Computed values

We ran PET-OMAD-S (machine-learned potential) on tetragonal ordered KMgSb₀.₇₅P₀.₂₅ (I4mm, no. 107) and found that its shear sound speed (polycrystalline) is 2.213 km s⁻¹ and its Debye temperature (elastic) is 235.9 K.

We ran GGA-PBEsol on alpha-MgH2 (P42/mnm) (-1% uniaxial strain along [110]) and found that its shear sound speed (polycrystalline) is 4.732 km s⁻¹ and its Debye temperature (elastic) is 726.6 K.

We ran GGA-PBE on cubic ordered Cs₀.₇₅K₀.₂₅Cl (Pm3̄m, no. 221) and found that its shear sound speed (polycrystalline) is 1.515 km s⁻¹ and its Debye temperature (elastic) is 145.1 K.

When KRb2Au3Sb2 (R-3m) is calculated with GGA-PBEsol, the shear sound speed (polycrystalline) is 1.033 km s⁻¹ and the Debye temperature (elastic) is 109.2 K.

As measured, unstrained GeTe (R3m) has a transverse speed of sound of 1.8 km/s (polycrystal, resonant ultrasound spectroscopy) and a Debye temperature of 166 K (calorimetric, from liquid-helium-range heat capacity). When alpha-GeTe (+2% biaxial strain parallel to (0001)) is calculated with GGA-PBEsol, the shear sound speed (polycrystalline) is 1.915 km s⁻¹ and the Debye temperature (elastic) is 211.8 K.

When monoclinic ordered Ta₀.₂₅Nb₀.₇₅P (C2, no. 5) is calculated with GGA-PBE, the shear sound speed (polycrystalline) is 3.882 km s⁻¹ and the Debye temperature (elastic) is 509.9 K.

We ran PET-OMAD-S (machine-learned potential) on tetragonal zirconium tantalum carbide ZrTaC₂ (P4/mmm, no. 123) and found that its shear sound speed (polycrystalline) is 3.922 km s⁻¹ and its Debye temperature (elastic) is 570.5 K.

We ran MACE-MPA-0 (machine-learned potential) on cubic Ru-Rh compound Ru₃Rh (Pm3̄m, no. 221) and found that its shear sound speed (polycrystalline) is 4.124 km s⁻¹ and its Debye temperature (elastic) is 564.6 K.

When Ga2AlPSb2 (I-4m2) is calculated with GGA-PBEsol, the shear sound speed (polycrystalline) is 2.688 km s⁻¹ and the Debye temperature (elastic) is 301.1 K.

Experiment gives unstrained ZnS (sphalerite, F-43m) a transverse speed of sound of 2.56 km/s (mean value for mineral). Experiment gives unstrained ZnS (zincblende, F-43m) a Debye temperature of 315 K. When zinc blende ZnS (F4̄3m, no. 216) (+1.5% [111] uniaxial strain) is calculated with GGA-PBEsol, the shear sound speed (polycrystalline) is 2.875 km s⁻¹ and the Debye temperature (elastic) is 356.3 K.

We ran GGA-PBEsol on SnSi3 (Fmm2) (+1% biaxial strain in the (001) plane) and found that its shear sound speed (polycrystalline) is 3.222 km s⁻¹ and its Debye temperature (elastic) is 366.2 K.

We ran PET-OMAD-S (machine-learned potential) on tetragonal calcium lead selenide CaPbSe₂ (P4/mmm, no. 123) and found that its shear sound speed (polycrystalline) is 2.048 km s⁻¹ and its Debye temperature (elastic) is 225.9 K.

When KNa3O2 (Pn-3m) is calculated with PET-OMAD-S (machine-learned potential), the shear sound speed (polycrystalline) is 2.036 km s⁻¹ and the Debye temperature (elastic) is 270.4 K.

We ran r²SCAN on PdRuGe (F-43m) and found that its shear sound speed (polycrystalline) is 2.340 km s⁻¹ and its Debye temperature (elastic) is 312.7 K.

When tetragonal B₂NP (P4̄m2, no. 115) (+1.5% [001] uniaxial strain) is calculated with GGA-PBEsol, the shear sound speed (polycrystalline) is 8.146 km s⁻¹ and the Debye temperature (elastic) is 1295 K.

We ran GGA-PBEsol on tetragonal Ag-Pb compound AgPb (P4/mmm, no. 123) and found that its shear sound speed (polycrystalline) is 0.809 km s⁻¹ and its Debye temperature (elastic) is 96.65 K.

When tetragonal ordered KLiTe₀.₇₅S₀.₂₅ (I4mm, no. 107) is calculated with GGA-PBEsol, the shear sound speed (polycrystalline) is 2.077 km s⁻¹ and the Debye temperature (elastic) is 227.7 K.

We ran GGA-PBE on tetragonal calcium magnesium sulfide CaMgS₂ (P4/mmm, no. 123) and found that its shear sound speed (polycrystalline) is 4.096 km s⁻¹ and its Debye temperature (elastic) is 490.8 K.

We ran PET-OMAD-S (machine-learned potential) on cubic ordered SrSe₀.₇₅S₀.₂₅ (Pm3̄m, no. 221) and found that its shear sound speed (polycrystalline) is 2.538 km s⁻¹ and its Debye temperature (elastic) is 273.1 K.

When cubic Ag-Pt compound Ag₃Pt (Pm3̄m, no. 221) is calculated with PET-OMAD-S (machine-learned potential), the shear sound speed (polycrystalline) is 1.793 km s⁻¹ and the Debye temperature (elastic) is 238.3 K.

We ran GGA-PBEsol on rhombohedral ordered In₀.₅Al₀.₅N (R3̄m, no. 166) (-1% biaxial strain parallel to (0001)) and found that its shear sound speed (polycrystalline) is 4.588 km s⁻¹ and its Debye temperature (elastic) is 697.0 K.

When trigonal yttrium aluminum nitride YAlN₂ (P3m1, no. 156) (+2% biaxial strain parallel to (0001)) is calculated with GGA-PBEsol, the shear sound speed (polycrystalline) is 3.242 km s⁻¹ and the Debye temperature (elastic) is 446.8 K.

When trigonal ordered Ge₀.₂₅Si₀.₇₅ (P3m1, no. 156) (-1.5% [0001] uniaxial strain) is calculated with GGA-PBEsol, the shear sound speed (polycrystalline) is 4.298 km s⁻¹ and the Debye temperature (elastic) is 519.2 K.